First-principles data

Task: estimate the r2SCAN+rVV10 result for K2Mg2SbAs (P4mm).
Answer: E(VB) − E(VB−1) 0.00 eV

Task: estimate the r²SCAN result for the (100) surface of α-V2O5 (Pmmn) (3.5 Å film).
Answer: surface electron affinity (EA) 5.21 eV
When V2O5 (Pmmn) is measured, the surface electron affinity is 6.46 eV.

Task: estimate the r²SCAN result for CdZnTe2 (R3m).
Answer: lowest zone-center optical phonon frequency (negative if imaginary) 25.28 cm-1 and κL perpendicular to c at 300 K 4.813 W/m·K
In the lab, Cd0.5Zn0.5Te (alloy, F-43m) shows a thermal conductivity of 2.473 W/(m K) (295 K, photopyroelectric diffusivity and effusivity).

Q: What does r2SCAN+rVV10 give for Li2PdCl5 (Cmcm)?
A: The bare Drude plasma energy is 2.53 eV, the minimum unscreened ħω_p over polarizations is 0.12 eV, the energy of the lowest plasmon mode is 2.55 eV, the interband threshold energy Eib is 2.42 eV, the width Δ(ħω) of the transparency band above the plasmon is 0.00 eV and the opaque-surface solar absorptance α_sol is 65 %.

Task: estimate the r²SCAN result for hexagonal GdPdAl.
Answer: magnetization M 2.46 μB/atom

Q: What does r²SCAN give for BaNpNbO6 (P-31c)?
A: The Nv at 300 K is 2.3e+20 cm^-3, the energy offset ΔE to the next same-spin valence band is 0.00 eV and the absolute energy difference between the majority- and minority-spin VBMs is 2.00 eV.

Task: estimate the HSE result for ZrMoSe3Te (P3m1) (at 4 GPa).
Answer: electronic density of states near the Fermi level (within about 0.2 eV) 0.305 states/eV per atom

Task: estimate the r2SCAN+D3(BJ) result for ScAlWO6 (P-31c).
Answer: enthalpy of formation -3.03 eV/atom

Q: What does r²SCAN give for a (231) slab of Ti2Mo3Si3 (I4/m)?
A: The specific surface energy is 2.47 J m⁻².

Task: estimate the HISS result for SrTi2C2 (I4/mmm).
Answer: lowest zone-center optical phonon frequency (negative if imaginary) 28.81 cm-1

Q: What does r2SCAN+rVV10 give for Cs5GeAs3 (Pnma)?
A: The energy above hull (E_hull) is 0.0 meV atom⁻¹, the crystal binding energy relative to isolated atoms is 2.51 eV/atom and the mass per unit volume is 4.62 g/cm3.

Q: What does r2SCAN+U give for Ca2AlMoO6 (P21/c)?
A: The 46 component of the elastic stiffness tensor in Voigt notation is 8.4 GPa.

Task: estimate the GGA-PBE result for Co2MnGe (Fm-3m).
Answer: enthalpy of formation -0.23 eV/atom
In the lab, it shows a formation enthalpy of -126.4 kJ/mol (powder, 298 K, high-temperature direct synthesis calorimetry).

Q: What does r²SCAN give for Ba2Pd4GeSb3 (P-4m2)?
A: The mean Ba Bader volume is 25.6 Å3, the mean Pd Bader volume is 22.0 Å3, the mean Ge Bader volume is 20.8 Å3 and the mean Sb Bader volume is 25.7 Å3.

Task: estimate the r²SCAN result for Ba2SrZn3 (P4/mmm).
Answer: ε2^inter(3 eV) 3.2 and ε2^inter(5 eV) 3.2

Task: estimate the r2SCAN+rVV10 result for RbSnBrCl2 (P21/m).
Answer: enthalpy of formation -1.56 eV/atom